Crystal  Space group  Method  Result  expt.
zinc-blende AlAs  F-43m  LDA  hole effective mass m_h* harmonically averaged over directions 0.222 m_e  -
eta2-AlCu  C2/m  r²SCAN  atomic volume 14 Å³ per atom  volume = 14.03 Å³/atom (diffraction)
tetragonal BaYTa2N5  P4/mmm  r²SCAN  mass per unit volume 8.68 g/cm³; cohesion energy 6.60 eV/atom; density of states at the Fermi level 0.06 per eV per atom  -
orthorhombic YThTe4I  Amm2  r2SCAN+rVV10  mass per unit volume 6.58 g/cm³; E_compound − E_competing phases 80 meV per atom; cohesion energy 4.45 eV/atom; density of states at the Fermi level 0.21 per eV per atom  -
Li4Cl3Br  P4/mmm  PW91  hole effective mass m_h* harmonically averaged over directions 0.671 m_e  -
orthorhombic LuGaGe  Cmcm  r²SCAN  mass per unit volume 9.03 g/cm³; E_compound − E_competing phases 39 meV per atom; cohesion energy 4.26 eV/atom; density of states at the Fermi level 0.29 per eV per atom  -
orthorhombic Rb2NiP2  Imma  r²SCAN  mass per unit volume 2.27 g/cm³; E_compound − E_competing phases 95 meV per atom; cohesion energy 3.05 eV/atom  -
rhombohedral RbBe2F5  R3  r2SCAN+rVV10  atomic volume 14 Å³ per atom  RbBe2F5 (P1): volume = 14.31 Å³/atom (diffraction)
orthorhombic MgFeF4  Cmmm  r2SCAN+U  heat of formation -3.2 eV/atom  -
tetragonal Ga2AlP2Sb  I-4m2  GGA-PBEsol  heat of formation -0.3 eV/atom  -
MnVF6  R-3  r2SCAN+U  net magnetic moment μ 0.0 μ_B/atom  -
Cu2O  Pn-3m  LDA (VWN)  hole effective mass m_h* harmonically averaged over directions 0.349 m_e  hole mass = 0.58 m_e (cyclotron resonance)